Simulation summary

When ordered Mg0.25Zn0.75S (P3m1) is calculated with GGA-PBEsol, the computed band gap is 2.0 eV. In the lab, Mg0.25Zn0.75S (alloy, P63mc) shows a band gap of 3.95 eV (film, 300 K, optical transmission).